| compound | space group | system | functional | remark | result | measured |
|---|---|---|---|---|---|---|
| trigonal Mg3Nb6O11 | P-3m1 | p-type carriers | r2SCAN + SOC | The undoped crystal's own electrons and holes change the coefficient by 10 μV/K or more up to 10¹⁹ per cm³ at 600 K and up to 10²⁰ at 900 K, and the second set's often at heavier doping and lower temperature too. Those values, of which some even have their sign reversed, hang on the gap, and on giving electrons and holes the same relaxation time. r2SCAN usually makes a gap too narrow. HSE06 gives these bands a gap of 1.20 eV | maximum PF/τ at 300 K 10 ×10¹⁰ W/(m K² s); maximum PF/τ at 600 K 27 ×10¹⁰ W/(m K² s); maximum PF/τ at 900 K 38 ×10¹⁰ W/(m K² s) | - |
| rhombohedral Zr6InC | R-3 | - | r²SCAN | - | saturation magnetization 0.073 T; electron spin polarisation at εF 12 % | - |
| monoclinic RbPCl4 | C2/m | - | r2SCAN+rVV10 | - | energy above the convex hull 60 meV per atom; E_coh 2.89 eV/atom; ρ_calc 2.25 g/cm3 | - |
| tetragonal SrYNiO4 | I4mm | - | r2SCAN+U | - | net magnetization 0.14 μB per atom | - |
| monoclinic C4H7N3O | P2_1/c | - | r2SCAN+rVV10 | - | mean Bader charge on carbon atoms 0.75 e; mean Bader charge on hydrogen atoms 0.17 e; mean Bader charge on oxygen atoms -1.21 e; mean Bader charge on nitrogen atoms -0.98 e | - |
| L12 MnNi3 | Pm-3m | -1% uniaxial strain along [110] | PET-OMat-S (machine-learned potential) | - | lowest optical-branch frequency at the BZ center (negative for an imaginary mode) 210.8 cm⁻¹ | - |
| brownmillerite Ba2In2O5 | - | - | r2SCANh | - | calculated lowest direct bandgap 2.13 eV; ρ_calc 6.38 g/cm3; energy above the convex hull of competing phases 0 meV per atom | optical gap = 2.94 eV (at an unstated temperature, by diffuse reflectance spectroscopy, on a polycrystal) |
| AlGeBr5 | Cc | - | r2SCAN+rVV10 | - | hole eff. mass (4° from [10−1]) 0.50 mₑ; hole eff. mass (11° from [101]) 1.1 mₑ; hole eff. mass (b direction) 8.5 mₑ | - |